{"formula": "Sn₂H₃CPO₃Cl₂", "sg": "P1̄", "xc": "r2SCAN+rVV10", "computed minimum vertical gap between the valence and conduction bands [eV]": 3.91, "computed band gap in the presence of spin-orbit coupling [eV]": 3.70}
{"formula": "SrAg₂RuCl₈", "sg": "P1̄", "xc": "r2SCAN+rVV10", "energy above the convex hull [meV per atom]": 51, "cohesive energy per atom [eV atom⁻¹]": 3.37, "ρ [g/cm^3]": 3.99}
{"formula": "FeTaO4", "sg": "P2/c", "case": "at 600 K", "xc": "r2SCAN+U", "phononic part of the thermal conductivity [W/m-K]": 4.6, "lattice thermal conductivity κ_l in the absence of isotopic disorder [W/m-K]": 4.6, "phonon thermal conductivity κ_ph in grains of size 100 nm [W/m-K]": 3.6, "phonon thermal diffusivity D_ph [mm²/s]": 1.3, "isochoric heat capacity per unit volume [MJ/(m³ K)]": 3.49, "heat-capacity-weighted anharmonic linewidth (% of frequency)": 4.2}
{"formula": "DyNi2Ge2", "sg": "I4/mmm", "case": "(001) surface, ending in Dy over Ge", "xc": "r2SCAN", "vacuum work function [eV]": 2.8}
{"formula": "Hf3Ru", "sg": "Immm", "xc": "r2SCAN", "unscreened intraband plasma energy [eV]": 4.04, "smallest eigenvalue of the unscreened plasma frequency tensor [eV]": 3.74, "lowest-energy plasmon [eV]": 19.38, "solar energy absorption of an opaque layer [%]": 43, "visible light transmission (VLT) through a 10 nm film [%]": 20, "width of the hyperbolic frequency range [eV]": 0.00}
{"formula": "CuAl2-type Ta₂Ni", "case": "biaxially strained by +1% in the (100) plane", "xc": "PBEsol", "lowest ω_opt(Γ) (< 0 if imaginary) [cm⁻¹]": 76.36}
{"formula": "hexagonal close-packed zirconium", "xc": "HSE06+D3", "bulk modulus B [GPa]": 106, "experiment": "bulk modulus 95.3 GPa (polycrystal, ultrasonic interferometry)"}
{"formula": "Sc₂MgC", "sg": "R3̄m", "xc": "r2SCAN", "per-atom electron population of the occupied Sc(3d) states": 1.8, "centre of gravity of the occupied Sc 3d states with respect to the Fermi energy [eV]": -1.88, "per-atom electron population of the occupied C(2p) states": 3.5, "centre of gravity of the occupied C 2p states with respect to the Fermi energy [eV]": -2.26}
{"formula": "CsPuSeF₂", "sg": "Cmcm", "xc": "r2SCAN+rVV10", "EFG tensor eigenvalue V_zz for F [×10²¹ V/m²]": 2.36, "fluorine electric field gradient (EFG) asymmetry parameter": 0.02}
{"formula": "SrAu₂Bi₄", "sg": "Cmmm", "xc": "r2SCAN+rVV10", "Sr 4d projected DOS at the Fermi level (states/eV per Sr atom)": 0.35, "Au 5d projected DOS at the Fermi level (states/eV per Au atom)": 0.087, "Bi 6s projected DOS at the Fermi level (states/eV per Bi atom)": 0.021, "Bi 6p projected DOS at the Fermi level (states/eV per Bi atom)": 0.43}
{"formula": "LaZrTe3", "sg": "C2/m", "xc": "r2SCAN+rVV10", "ΔH_f [eV atom⁻¹]": -1.4}
{"formula": "Zr₄Si₃As₄Te", "sg": "Pmm2", "xc": "r2SCAN", "bulk modulus B [GPa]": 110}
{"formula": "NaLiBe₂P₂", "sg": "P3̄m1", "case": "lattice fixed to that of NaLiBe₂As₂", "xc": "PBEsol", "static dielectric constant": 16}
{"formula": "InAuSn", "sg": "F4̄3m", "case": "lattice fixed to that of InNiSn", "xc": "r2SCAN", "DOS within ~0.2 eV of E_F [states/eV per atom]": 0.229, "mean Fermi speed [10⁵ m/s]": 11.99, "polarization-averaged intraband plasma energy [eV]": 6.735, "ρ × λ (directional average) [10⁻¹⁶ Ω m²]": 13.93}
{"formula": "ZnInGa₆", "sg": "P4/mmm", "xc": "r2SCAN", "computed bandgap [eV]": 0.0}
{"formula": "Zr₆MnBi₂", "sg": "P6̄2m", "xc": "r2SCAN", "bulk modulus B [GPa]": 99}